Fm-3m SrF2(111) on P-3m1 CaZn2P2(0001) by r2SCAN+rVV10 with HSE06 band edges → VBO (SrF2 relative to CaZn2P2) -6.06 eV, CBO (SrF2 relative to CaZn2P2) 1.51 eV
ScTe5Y4 (I4/mmm) by r2SCAN+rVV10 → imaginary part of the interband dielectric function at 0.5 eV 24, imaginary part of the interband dielectric function at 0.75 eV 33, imaginary part of the interband dielectric function at 1 eV 28, imaginary part of the interband dielectric function at 1.25 eV 12, imaginary part of the interband dielectric function at 1.5 eV 6.3, imaginary part of the interband dielectric function at 2 eV 3.3
Ga2Ni2Zn (P-3m1) by r2SCAN → shear elastic modulus 66.2 GPa, Young's modulus 172 GPa, Poisson ratio (ν) 0.30, calculated density 7.93 g/cc, hydrostatic bulk modulus 140 GPa, A^U 0.43
Cu2HgSe2SnTe2 (Fmm2) by r2SCAN → mean atomic volume 27.4 A^3/atom
Ga6Rh6Sr5 (Im-3m) by r2SCAN → calculated density 6.74 g/cc, cohesion energy 3.96 eV atom⁻¹, DOS at E_F 0.678 per eV per atom
Cl6KTl2Tm (R-3) by r2SCAN+rVV10 shifted to the HSE06 gap → static refractive index n(0) 1.81, ion-clamped dielectric constant 3.27, real part of the complex refractive index at 589 nm 1.85, long-wavelength birefringence 0.011, Δn at 589 nm 0.012, Abbe coefficient 29
defect pyrochlore O3PbSn, at 6 GPa by WC → calculated E_g 0.00 eV [experiment: O3PbSn (Fd-3m) at ambient pressure: band gap 2.8 eV (powder, UV-vis diffuse reflectance)]
LaN4Sr (C2) by LDA → density of states within about 0.2 eV of the Fermi energy 0.513 states/eV per atom
Pd2Si (P4/nmm) by r2SCAN → C11 217 GPa, C12 154 GPa, C13 132 GPa, C33 343 GPa, C44 50.3 GPa, C66 100 GPa
MgIn3 (P4/mmm) by r2SCAN → imaginary part of the interband dielectric function at 0.5 eV 175, imaginary part of the interband dielectric function at 0.75 eV 106, imaginary part of the interband dielectric function at 1 eV 67, imaginary part of the interband dielectric function at 1.25 eV 44, imaginary part of the interband dielectric function at 1.5 eV 30, imaginary part of the interband dielectric function at 2 eV 14
hcp Er by r2SCAN → mean atomic volume 31.2 A^3/atom [experiment: volume 30.64 Å³/atom (diffraction)]
orthorhombic TcP3 (100)/rhombohedral Al2O3 (11-23) stack, coincidence cell 2 by r2SCAN+rVV10 with HSE06 band edges → VBO (TcP3 relative to Al2O3) 2.37 eV, CBO (TcP3 relative to Al2O3) -4.88 eV
PbCH5SBr3 (Pm) by r2SCAN → calculated E_g 2.19 eV
O4PdY2 (Pbca) by r2SCAN → electric field gradient (EFG) V_zz at yttrium nuclei 4.67 ×10²¹ V/m², quadrupole asymmetry parameter for yttrium 0.86
Bi2Se3 (P21/m) by r2SCAN shifted to the HSE06 gap + spin-orbit coupling → static refractive index n(0) 4.11, ion-clamped dielectric constant 16.9, real part of the complex refractive index at 589 nm 4.39, long-wavelength birefringence 0.433, Δn at 589 nm 0.570, photon energy at which the direct absorption coefficient reaches 1 μm⁻¹ 0.84 eV [experiment: Bi2Se3 (R-3m): electronic permittivity 25.6 (in the basal plane, infrared reflectivity)]
La2NiO6Ti (R-3) by HSE06 → largest sphere-integrated Ni moment magnitude 1.71 μB [experiment: La2NiO6Ti (P21/c): ordered moment 2.05 μB (for Ni, 1.5 K, neutron powder diffraction)]
F4K2O2Te (I4/m) by SevenNet-l3i5 (machine-learned potential) → Hill-averaged shear modulus G_H 7.12 GPa, modulus of elasticity (Hill average) 17.95 GPa, elastic constant C11 17.79 GPa, elastic constant C12 7.57 GPa, elastic constant C13 9.26 GPa, elastic constant C33 28.66 GPa
Ag2S3 (Fdd2) by r2SCAN and r2SCAN+rVV10 (remark: signs depend on the cell's orientation) → ionic contribution to the Pockels coefficient r13 3.74 pm/V, ionic contribution to the Pockels coefficient r51 1.25 pm/V, ionic contribution to the Pockels coefficient r33 4.05 pm/V, ionic contribution to the Pockels coefficient r23 0.74 pm/V, ionic contribution to the Pockels coefficient r42 0.16 pm/V
I2SnSr3 (C2/m), temperature: 900, bands: hse06, doping: 19 by Boltzmann transport at a constant relaxation time (r2SCAN's bands fitted to HSE06's, with spin-orbit coupling) → CRTA Seebeck coefficient α at 900 K for 10¹⁹ cm⁻³ electron doping -410 uV/K, electron inertial (conductivity) effective mass at 900 K for n = 10¹⁹ cm⁻³ 0.44 mₑ, N_v*K* (n-type, 10¹⁹ cm⁻³, 900 K) 3.3, doping-optimized n-type power factor at 900 K for a 10 fs scattering time 45.6 μW/(cm K²), best-axis power factor S²σ at optimal electron doping at 900 K for a relaxation time of 10 fs 52.4 μW/(cm K²), n-type power factor anisotropy at 900 K (best-axis peak over worst-axis value at the same doping) 1.3
S2Ti (R-3m), substitutional silicon on the titanium site, in the growth that favours it most by r2SCAN+rVV10 with HSE06 band edges → charge-state +2 formation energy (E_F at the VB maximum) 1.72 eV, charge-state 0 formation energy (E_F at the VB maximum) 0.89 eV
Ta3Nb3Sn2 (R32), (02-21) surface by r2SCAN → work function 4.00 eV
Ga2Se3 (P6122) by r2SCAN+rVV10 shifted to the HSE06 gap → calculated absorption edge offset above E_g 0.48 eV, photon energy at which the direct absorption coefficient reaches 10 μm⁻¹ 3.22 eV, direct absorption coefficient at 589 nm 0.00 per μm, ideal solar cell efficiency η (thickness L = 0.5 μm, direct absorption) 11.1 %
(001) ordered Sn0.5Ge0.25Si0.25 surface (P21/m), 14.0 Å film, hydrogen-capped by r2SCAN+rVV10 → surface ionisation energy 4.59 eV
non-crystalline La0.61Nb0.39O1.89 by r2SCAN+rVV10 (remark: a learned potential made the glass) → mass density (ρ) 5.68 g/cc
C16H14Cu2I2S2 (P-1) by r2SCAN+rVV10 → C11 21.4 GPa, C12 8.3 GPa, C13 8.3 GPa, C22 27.3 GPa, C23 5.6 GPa, C33 27.0 GPa
Ti3GeC2 (P63/mmc) by PBE → elastic constant C33 324 GPa, elastic constant C44 130 GPa, elastic constant C66 131 GPa
B4NiO7 (Cmcm) by r2SCAN+U → electron DOS effective mass 28 mₑ, effective density of states in the conduction band at 300 K 3.8e+21 cm^-3, energy of the next same-spin conduction band above the lowest conduction band 0.00 eV, effective mass (holes) 2.1 mₑ, effective hole mass for density of states calculations 3.2 mₑ, effective density of states for holes at T = 300 K 1.4e+20 cm^-3
SiY2 (Cmcm) by r2SCAN → wavelength of the dip in reflectivity 740 nm, dip reflectivity R_dip 43 %
I5InTl4 (I4/m) by r2SCAN+rVV10 → mean atomic volume 41.8 A^3/atom
NZnZr3 (Cmcm) by r2SCAN → imaginary part of the interband dielectric function at 0.5 eV 40, imaginary part of the interband dielectric function at 0.75 eV 27, imaginary part of the interband dielectric function at 1 eV 26, imaginary part of the interband dielectric function at 1.25 eV 24, imaginary part of the interband dielectric function at 1.5 eV 21, imaginary part of the interband dielectric function at 2 eV 21
CuFeSe2 (P-42m) by r2SCAN → T_N 796 K, magnetic ordering temperature in the mean-field approximation 1230 K, Weiss temperature θ_W -1080 K, magnon bandwidth 162 meV, maximum magnon propagation speed 67 km s⁻¹, lowest magnon velocity 34 km s⁻¹
BaO8P2Rh (C2/m), at 300 K by r2SCAN → phonon thermal conductivity in the a direction inside one 100 nm grain 2.0 W/(m·K), grain-interior phonon thermal conductivity parallel to b at 100 nm grain size 3.2 W/(m·K), c-axis κ_ph within one 100 nm crystallite 1.2 W/(m·K)